First-principles data

With r²SCAN, we obtain for Au9Cd2 in P-1 a volume of 17.9 Å³ per atom.

Calculations on MgZnSe₂ (magnesium zinc selenide) in P3m1 ((0001) plane strained biaxially by -0.5%) with revTPSS yield a volume of 24.4 Å³ per atom.

With HSE06, we obtain for C₃Li₅NaO₉ in Pm a volume of 9.8 Å³ per atom.

Calculations on Ca₁₀V₆O₂₅ (calcium vanadium oxide) in P6̄ with r²SCAN yield a volume of 14.3 Å³ per atom.

With HSE06, we obtain for Tl2ZnF4 in I4/mmm a volume of 17.6 Å³ per atom.

With GFN1-xTB (tight binding), we obtain for γ-CuBr in F-43m (at 1 GPa) a volume of 24.0 Å³ per atom. In experiments on CuBr (F-43m) at ambient pressure, the volume is 23.03 Å³/atom (diffraction).

Calculations on Cl₆I₂NaSc in C2/m with r2SCAN+rVV10 yield a volume of 29.6 Å³ per atom.

With r2SCAN+rVV10, we obtain for Sr2SnSe4 in Ama2 a volume of 31.3 Å³ per atom.

With r²SCAN, we obtain for VTa₃N₄ (vanadium tantalum nitride) in P6̄m2 a volume of 10.3 Å³ per atom.

Calculations on stannite CdCu₂GeSe₄ in I4̄2m with HSE06 yield a volume of 23.4 Å³ per atom.

Calculations on Cs3H(SH)2 in Amm2 with r²SCAN yield a volume of 27.5 Å³ per atom.

With r²SCAN, we obtain for Ta₂O₅ (tantalum oxide) in I4̄ a volume of 13.7 Å³ per atom. When Ta2O5 (Pmmm) is measured, the volume is 12.73 Å³/atom (diffraction).

With SCAN, we obtain for zinc-blende BeSe in F4̄3m (under uniaxial strain of +1.2% in the [110] direction) a volume of 17.2 Å³ per atom.

Calculations on IrPd₃ intermetallic in Pm3̄m with PET-OMAD-S (machine-learned potential) yield a volume of 14.3 Å³ per atom.

Calculations on ScNbF6 in Fm-3m with r²SCAN yield a volume of 17.2 Å³ per atom.

Calculations on LiTlBi2 in P4/mmm with r2SCAN+rVV10 yield a volume of 27.2 Å³ per atom.

With MACE-MPA-0 (machine-learned potential), we obtain for zinc-blende BeS a volume of 14.4 Å³ per atom.

Calculations on sphalerite (SZn) with r2SCAN+D3(BJ) yield a volume of 19.3 Å³ per atom. When it is measured, the volume is 19.09 Å³/atom (diffraction).

Calculations on As₂SSe₂ in P2₁/m with r2SCAN+rVV10 yield a volume of 23.5 Å³ per atom.

Calculations on RbZnSb₂ (rubidium zinc antimonide) in P4/nmm with r2SCAN+rVV10 yield a volume of 31.7 Å³ per atom.

With HSE06, we obtain for Fr₂NaAcCl₆ (francium sodium actinium chloride) in P3̄m1 a volume of 38.1 Å³ per atom.

With PET-OMAD-S (machine-learned potential), we obtain for K4H3F in Pm-3m a volume of 20.9 Å³ per atom.

With r²SCAN, we obtain for Ca2EuSbO6 in R3 a volume of 13.8 Å³ per atom.

With PBE, we obtain for 2H-CSi in P6₃mc ((101̄0) plane strained biaxially by +0.5%) a volume of 10.6 Å³ per atom. As measured, unstrained CSi (P63mc) has a volume of 10.34 Å³/atom (diffraction).